Formula, Space group, System, Method, Remark, Result, expt.
ErCd2 intermetallic, #191, -, r2SCAN, -, wavelength (dip in reflectance) 490 nm; reflectance (dip in reflectance) 41 %, -
C6H16Cu2F4N2O6P2, #14, -, r²SCAN+rVV10, -, volume 9.1 Å³ per atom, "volume = 9.35 Å³/atom (120 K, diffraction)"
strontium iron iridium oxide Sr6FeIr2O12, #12, -, r²SCAN+U, without LO-TO splitting, highest zone-center phonon frequency 773 cm⁻¹, -
YbTaO4, P2/c, -, r2SCAN, -, formation energy -3.36 eV per atom, -
Ac2NCl3, #72, -, r²SCAN+rVV10, -, elastic constant (C11) 51.0 GPa; elastic constant (C12) 26.7 GPa; elastic constant (C13) 19.5 GPa; elastic constant (C22) 78.1 GPa; elastic constant (C23) 31.2 GPa; elastic constant (C33) 100 GPa, -
BaCaPdAu intermetallic, #160, -, r2SCAN, -, interband ε2 (0.5 eV) 23; interband ε2 (0.75 eV) 23; interband ε2 (1 eV) 21; interband ε2 (1.25 eV) 16; interband ε2 (1.5 eV) 21; interband ε2 (2 eV) 11, -
La4CoAu2 intermetallic, #12, -, r2SCAN, -, elastic constant (C11) 47.0 GPa; elastic constant (C12) 37.0 GPa; elastic constant (C13) 42.8 GPa; elastic constant (C22) 75.5 GPa; elastic constant (C23) 42.5 GPa; elastic constant (C33) 62.8 GPa, -
Y8CP3S4, R-3m, "Lu substituting for Y (next to 1 C, 2 P and 3 S), 1 in 16", r2SCAN, -, density of states within about 0.4 eV of the Fermi level 0.261 states/eV per atom, -
Co2PoO3Cl2, #11, -, r²SCAN+U+rVV10, -, mean electron effective mass 7.00 electron masses, -
Ga2V4CN, #164, -, PET-MAD-S 1.6 (machine-learned potential), -, elastic constant C44 152.9 GPa; Poisson's ratio (Hill average) 0.229; longitudinal speed of sound in a polycrystal 6.788 km/s; transverse speed of sound in a polycrystal 4.026 km/s; elastic Debye temperature 586.4 K, -
AlNaTeS, #9, -, r²SCAN+rVV10, -, electron density of states mass 0.28 m_e; effective density of conduction states at 300 K 3.7e+18 per cm³; distance to the next conduction band 0.04 eV; hole mass 1.7 m_e; hole density of states mass 4.3 m_e; effective density of valence states at 300 K 2.2e+20 per cm³, -
beryllium zinc telluride BeZnTe2, #122, -, PBEsol, -, longitudinal speed of sound in a polycrystal 4.197 km/s; transverse speed of sound in a polycrystal 2.387 km/s; elastic Debye temperature 270.8 K, -
Rb2KRhF6, Fm-3m, -, r2SCAN, -, calculated band gap 2.82 eV, -
ordered Zr0.8Ti0.2O, #12, -, BLYP, doubtful: it includes the strain energy of another functional's geometry, formation energy -2.68 eV per atom, -
calcium lanthanum gold fluoride Ca2LaAuF8, #139, (101) face, r2SCAN, -, surface energy 0.50 J/m², -
MgZr2Pt9 intermetallic, #123, -, r2SCAN, -, "electrons per atom (filled shells, Zr 4d) 2.9; band centre from the Fermi level (filled shells, Zr 4d) -3.67 eV; electrons per atom (filled shells, Pt 5d) 9.0; band centre from the Fermi level (filled shells, Pt 5d) -3.46 eV", -
Ti3Al(20-21) [P63/mmc]/Hf5Te4(100) [I4/m] interface, -, -, r²SCAN+rVV10, -, work of separation 1.79 J/m²; shortest distance across 2.61 Å; contact potential 0.808 eV, -
PdK2Br3Cl, #38, -, PBEsol, -, calculated band gap 1.20 eV, -
amorphous Sb28Ge13Ga6Te53, -, -, r²SCAN+rVV10, a learned potential made the glass, harmonic heat capacity (500 K) 0.214 J/(g K); harmonic heat capacity (600 K) 0.215 J/(g K), -
calcium gallium nitride Ca2GaN, #63, -, r2SCAN, -, "electrons per atom (filled shells, Ga 4s) 1.4; band centre from the Fermi level (filled shells, Ga 4s) -5.78 eV; electrons per atom (filled shells, Ga 4p) 2.4; band centre from the Fermi level (filled shells, Ga 4p) -1.84 eV; electrons per atom (filled shells, N 2p) 4.8; band centre from the Fermi level (filled shells, N 2p) -1.31 eV", -
cesium tin selenide CsSnSe3, #2, "bromine substitutional on selenium (Br_Se), Wyckoff position 2i (0.34, 0.21, 0.95)", DD-RSH-CAM, further charges may be stable, transition level above valence band (+1/-1) 1.91 eV; transition level below conduction band (+1/-1) 0.53 eV, -
potassium tin antimonide KSnSb, #186, at 300 kelvin, r²SCAN+rVV10, -, median free path (heat carriers) 33 nm; median speed (heat carriers) 1.6 km/s; median lifetime (heat carriers) 21 ps, -
TaZrAlSr3O9, #156, -, r2SCAN, -, volume 12.6 Å³ per atom, -
orthorhombic dicalcium silicide, -, "yttrium substitutional on calcium (Y_Ca), on the 4c site with fractional coordinates (0.15, 0.25, 0.58)", r²SCAN with HSE06 band edges, further charges may be stable, transition level above valence band (+1/0) 0.70 eV; transition level below conduction band (+1/0) 0.01 eV, -
cobalt rhodium germanide CoRhGe, #62, -, r2SCAN, -, volume 13.0 Å³ per atom, -
NiAl2 intermetallic, #225, -, r2SCAN, -, density of states within about 0.2 eV of the Fermi level 0.413 states/eV per atom; mean Fermi velocity 9.313 10⁵ m/s; shear modulus (Hill average) 58.62 GPa; Young's modulus (Hill average) 151.7 GPa; elastic constant C11 203.0 GPa; elastic constant C12 82.01 GPa, -
copper plutonium iodide Cu2PuI8, #12, -, r²SCAN+U+rVV10, -, "sizes of spin moments (with spin-orbit coupling, Pu) 4.19 μB", -
Ga17Al12, I-43m, -, r2SCAN, -, volume 17.3 Å³ per atom, -
LuNi4Sn intermetallic, #216, -, r2SCAN, -, reflectance (450 nm) 52 %; reflectance (550 nm) 52 %; reflectance (633 nm) 49 %; reflectance (650 nm) 48 %, -
La2Zn2In intermetallic, #127, -, r2SCAN, -, site moments (La) 0.06 μB, -
ScPSe2S2, #2, conduction electrons, r²SCAN with spin–orbit coupling, -, Seebeck coefficient at 300 K (doping 1e+18 per cm³) -554 μV/K; Seebeck coefficient at 300 K (doping 1e+19 per cm³) -356 μV/K; Seebeck coefficient at 300 K (doping 1e+20 per cm³) -166 μV/K; Seebeck coefficient at 300 K (doping 1e+21 per cm³) -32 μV/K, -
hohmannite (Fe2O(SO4)2·8H2O), P-1, -, r²SCAN+U+rVV10, -, log moment slope with log volume 0.02; hydrostatic bulk modulus 33.9 GPa, -